We ran DFT (r2SCAN) on B4CO4 (I-4) (remark: without LO-TO splitting) and found that its highest optical phonon frequency at Γ is 1174 cm-1.
When TaTiMo2P4 (Pmm2) is calculated with PET-OMAD-S (machine-learned potential) (remark: without LO-TO splitting), the highest optical phonon frequency at Γ is 409 cm-1.
We ran PET-OMat-S (machine-learned potential) on delafossite CuAlO2 (R-3m) (remark: without LO-TO splitting) and found that its highest optical phonon frequency at Γ is 729 cm-1. Experiment gives it a highest zone-centre phonon of 767.2 cm⁻¹ (rhombohedral delafossite, Raman spectroscopy).
When Ag4SiS4 (C2) is calculated with DFT (r2SCAN) (remark: has imaginary modes; without LO-TO splitting), the highest optical phonon frequency at Γ is 495 cm-1.
When K2BiMoO4(PO4) (Ibca) is calculated with DFT (r2SCAN) (remark: without LO-TO splitting), the highest optical phonon frequency at Γ is 1120 cm-1.
When AgFeSnSe4 (Imma) is calculated with PET-OMat-S (machine-learned potential) (remark: without LO-TO splitting), the highest optical phonon frequency at Γ is 246 cm-1.
We ran DFT (r2SCAN) on CaLa2Cu2O6 (I4/mmm) (remark: without LO-TO splitting) and found that its highest optical phonon frequency at Γ is 651 cm-1.
We ran hybrid DFT (HSE06) on yttrium pentaphosphide (P2_1/m) (uniaxially strained by -1.6% along [010]) (remark: without LO-TO splitting) and found that its highest optical phonon frequency at Γ is 529 cm-1.
We ran PET-MAD-S 1.6 (machine-learned potential) on magnesium germanium nitride (P3m1) (remark: without LO-TO splitting) and found that its highest optical phonon frequency at Γ is 851 cm-1.
When RhO2F6 (P-1) is calculated with MACE-MPA-0+D3(BJ) (machine-learned potential) (remark: without LO-TO splitting), the highest optical phonon frequency at Γ is 1610 cm-1.
When Rb4Mg3H10 (Cmce) is calculated with DFT (r2SCAN) (remark: without LO-TO splitting), the highest optical phonon frequency at Γ is 1391 cm-1.
We ran DFT (r2SCAN) on caesium tin bromide (I4/mcm) (remark: without LO-TO splitting) and found that its highest optical phonon frequency at Γ is 152 cm-1.
We ran DFT (r2SCAN) on ThSiO4 (I41/amd) (remark: without LO-TO splitting) and found that its highest optical phonon frequency at Γ is 921 cm-1.
We ran DFT (r2SCAN) on ZrNiAl (P-62m) (remark: has imaginary modes; without LO-TO splitting) and found that its highest optical phonon frequency at Γ is 332 cm-1.
We ran r²SCAN+rVV10 on Sb2Se2S (R-3m) (remark: without LO-TO splitting) and found that its highest optical phonon frequency at Γ is 225 cm-1.
When BaCaHg2Bi4 (Imma) is calculated with PET-OMAD-S (machine-learned potential) (remark: without LO-TO splitting), the highest optical phonon frequency at Γ is 138 cm-1.
We ran Stillinger-Weber (force field) on Hg4Zn2S3Se3 (P3m1) (remark: without LO-TO splitting) and found that its highest optical phonon frequency at Γ is 415 cm-1.
When Zr3N2 (Immm) is calculated with DFT (r2SCAN) (remark: without LO-TO splitting), the highest optical phonon frequency at Γ is 518 cm-1.
We ran r²SCAN+rVV10 on Ag2GeTe2S (Cmc2_1) (remark: without LO-TO splitting) and found that its highest optical phonon frequency at Γ is 321 cm-1.
We ran hybrid DFT (HSE06) on Nb3Zn (Pm-3m) (using the Zr3Zn cell parameters) (remark: without LO-TO splitting) and found that its highest optical phonon frequency at Γ is 159 cm-1.
We ran SevenNet-0 (machine-learned potential) on YAuPb (P6_3/mmc) (remark: doubtful: it relaxed to a cell whose proportions differ from the given one's by over 8%; without LO-TO splitting) and found that its highest optical phonon frequency at Γ is 143 cm-1.
When AgSbS (Pmn21) (on the lattice of CuSbS) is calculated with hybrid DFT (HSE06) (remark: without LO-TO splitting), the highest optical phonon frequency at Γ is 369 cm-1.
We ran DFT (r2SCAN) on Al5P2As2Sb (Imm2) (remark: without LO-TO splitting) and found that its highest optical phonon frequency at Γ is 435 cm-1.
When Ir3Co5 (Pmm2) is calculated with MACE-MPA-0 (machine-learned potential) (remark: without LO-TO splitting), the highest optical phonon frequency at Γ is 253 cm-1.